Calculated properties

formula & symmetry & system & method & remark & result & expt. \\
\hline
GdOs2Al2B & P4/mmm & Mössbauer hyperfine parameters of 155Gd & r²SCAN & - & gadolinium isomer shift δIS (rel. to source in SmPd3 matrix) 0.58 mm/s; nuclear quadrupole coupling constant of gadolinium -5.46 mm/s; Vzz(Gd) -12.4 ×10²¹ V/m²; electric field gradient asymmetry η at the gadolinium nucleus 0.00 & - \\
Gd2CuS2Te2O14 & P-1 & point defect Va_O× (site 3 of 7), 42 atoms per supercell & HSE06 & - & calculated occupied-unoccupied gap 3.637 eV; total spin magnetic moment of the cell 30 Bohr magnetons; largest local magnetic moment (spin contribution) 6.936 Bohr magnetons & - \\
Ga2SbAs & I-42d & As vacancy & r²SCAN+rVV10 with HSE06 band edges & - & (+1/-1) defect level above the top of the valence band 0.26 eV; (+1/-1) defect level below the bottom of the conduction band 0.81 eV & - \\
Mn3Fe4V6O24 & P-1 & - & r²SCAN+U and HSE06 & - & ν of the strongest IR band 680 cm⁻¹; IR intensity of the most intense mode 6889 km/mol; ΣI_IR 43766 km/mol; highest polar longitudinal optical phonon frequency 1011 cm⁻¹ & - \\
C2H10N2O8P2Zn2 & C2/c & - & r²SCAN+rVV10 & - & K0 38 GPa & - \\
CsCuS4 & P2_12_12_1 & point defect N_S, 4a position with (x, y, z) = (0.15, 0.36, 0.85) & r²SCAN+rVV10 with HSE06 band edges & - & emission FWHM at 300 K for hole capture in charge state -1 0.41 eV & - \\
AgGaSnSe4 & I-4 & - & r²SCAN & - & powder SHG coefficient 48.3 pm/V; max. d_SHG (all polarizations parallel) 66.0 pm/V; Miller's ratio 0.163 pm/V & - \\
Mg3PdCu & Cmcm & - & r²SCAN & - & E_f -0.33 eV per atom & - \\
Sr2PbSnSe4 & P2/m & - & HSE06 & - & calculated energy band gap 1.77 eV & - \\
GeSi3 & I-42d & - & HSE06 & - & calculated minimum direct band gap 1.18 eV; calculated Eg (with SOC) 1.05 eV & - \\
CsMgCl3 & Pm-3m & on the lattice of CsCdCl3 & LDA (VWN) & - & calculated lowest direct bandgap 3.545 eV & unstrained CsMgCl3 (P63/mmc): band gap 8.5 eV \\
cubic perovskite RbPaO3 & - & - & r²SCAN, harmonic & - & phonon cutoff frequency from r2SCAN 801 cm⁻¹; lowest cell-doubling phonon frequency (r2SCAN, negative if imaginary) 74 cm⁻¹; ratio of the frequencies just above and just below the lowest phonon gap in r2SCAN (1 for a gapless spectrum) 1.72; r2SCAN ω_tilt of the octahedra (imaginary shown as negative) 109 cm⁻¹ & - \\
Cs4Ag2CuAuTe4 & Imm2 & - & PBEsol & - & GH 15.55 GPa; Hill-averaged Young's modulus 39.58 GPa; Γ-point frequency of the computational cell's topmost phonon branch 170.7 cm⁻¹; alloy formation enthalpy from the P-6m2 parent compounds Cs2AgAuTe2 and Cs2AgCuTe2 -1.363 meV atom⁻¹; Poisson's ratio from the Hill-averaged bulk and shear moduli 0.273; longitudinal sound velocity vl (polycrystalline) 2.877 km/s & - \\
FeTiO3 & P1 & - & r²SCAN+U & - & antiferromagnetic transition temperature 20 K; magnetic transition temperature from mean-field theory (MFT) 65 K; Curie–Weiss θ 44 K; energy span of the magnon dispersion 15 meV; spin-wave velocity along the fastest direction 1.2 km/s & FeTiO3 (ilmenite, R-3): Néel temperature 55 K (pure synthetic), Curie-Weiss temperature 17 K \\
RbBaBO3 & C2/m & - & r²SCAN+D3(BJ) & doubtful & direction-averaged hole mass mh (harmonic mean) 3.836 m₀ & - \\
brookite TiO2 & Pbca & -1.6% uniaxial strain along [001] & HSE06 & - & calculated energy band gap 3.86 eV & unstrained TiO2 (brookite, Pbca): band gap 3.2 eV (direct) \\